First-principles data

[r²SCAN] CaCu2(P2O7)2 (space group P-1): field gradient Vzz (Ca) = -5.11 ×10²¹ V/m², field gradient's asymmetry (Ca) = 0.25, quadrupole coupling size (Ca) = 5.04 MHz, highest NQR line (Ca) = 1.07 MHz
[r²SCAN] Y2Pt4InAl3 (space group P-4m2): states at the Fermi level = 0.53 per eV per atom
[LDA] Li3Ga (space group #225), ε_biax = -1.2% in the (110) plane: lowest optical phonon at the zone centre (negative if imaginary) = 225.1 cm⁻¹
[r²SCAN] Ca3Ga2N4 (space group #15): highest mode slope = 7.4 cm-1/GPa, highest mode Gruneisen parameter = 1.27, least Gruneisen parameter of modes from 50 cm-1 = 0.68, bulk modulus = 116 GPa
[r²SCAN] La2Ru3Si5 (space group #128), 99Ru Mössbauer spectrum: mean isomer shift against Ru metal = -0.34 mm/s
[r²SCAN+rVV10] Sm6BiO12 (space group R-3): density = 7.68 g/cm³, energy above competing phases = 17 meV/atom, states at Fermi level = 0.41 per eV per atom
[r²SCAN+rVV10] CdI2-type ZrTe2: highest mode slope = 6.6 cm-1/GPa, highest mode Gruneisen parameter = 0.75, least Gruneisen parameter of modes from 50 cm-1 = 0.4, bulk modulus = 25 GPa
[r²SCAN] ScZr5N6 (space group C2/m): density = 6.79 g/cm³, energy above competing phases = 7 meV/atom, cohesive energy = 7.10 eV/atom, states at Fermi level = 0.28 per eV per atom
[rev-vdW-DF2] ICl (space group P21/c): volume = 33 Å³/atom; vs experiment: volume 35.72 Å³/atom (diffraction)
[r²SCAN] La6Ru2RhAu (space group #146): field gradient Vzz (Rh) = -6.00 ×10²¹ V/m², field gradient's asymmetry (Rh) = 0.00
[HSE06 + spin-orbit coupling] BeZnSn2As4 (space group #82): undoped Seebeck coefficient with scattering by density of states (600 K) = -726 μV/K, undoped Seebeck coefficient with scattering by density of states (900 K) = -414 μV/K
[r²SCAN+rVV10] Ga3Br5 (space group #1): density = 3.98 g/cm³, energy above competing phases = 42 meV/atom, cohesive energy = 2.81 eV/atom